Calculated properties

Q: What does PET-OMat-S (machine-learned potential) give for rhombohedral ordered ZnS0.25Te0.75 in R3m?
A: The directionally averaged lattice thermal conductivity κL at 300 K is 4.690 W/m-K, the κph(300 K) perpendicular to the c axis is 4.727 W/m-K, the lattice thermal conductivity κL along c at 300 K is 4.615 W/m-K and the average lattice thermal conductivity of the isotopically pure crystal at 300 K is 4.775 W/m-K.

Task: estimate the PBEsol result for Na4BrCl3 in Pm-3m.
Answer: directionally averaged lattice thermal conductivity κL at 300 K 2.751 W/m-K and average lattice thermal conductivity of the isotopically pure crystal at 300 K 2.763 W/m-K

Task: estimate the PET-MAD-S 1.6 (machine-learned potential) result for trigonal SnLi2N2 in P-3m1.
Answer: directionally averaged lattice thermal conductivity κL at 300 K 12.31 W/m-K, κph(300 K) perpendicular to the c axis 14.53 W/m-K, lattice thermal conductivity κL along c at 300 K 7.871 W/m-K and average lattice thermal conductivity of the isotopically pure crystal at 300 K 12.77 W/m-K

Task: estimate the r2SCAN result for trigonal SnRbAs in P3m1.
Answer: directionally averaged lattice thermal conductivity κL at 300 K 2.687 W/m-K, κph(300 K) perpendicular to the c axis 3.037 W/m-K, lattice thermal conductivity κL along c at 300 K 1.987 W/m-K and average lattice thermal conductivity of the isotopically pure crystal at 300 K 2.717 W/m-K

Q: What does rVV10 give for 1T-SnS2 (remark: doubtful: two programs disagree under rVV10)?
A: The directionally averaged lattice thermal conductivity κL at 300 K is 7.760 W/m-K, the lattice thermal conductivity κL along c at 300 K is 2.166 W/m-K and the average lattice thermal conductivity of the isotopically pure crystal at 300 K is 7.886 W/m-K.
As measured, SnS2 (P-3m1) has a thermal conductivity of 3.45 W/(m K) (nanostructure, 16 nm, in the basal plane, 295 K, microfabricated thermoelectric measurement platform).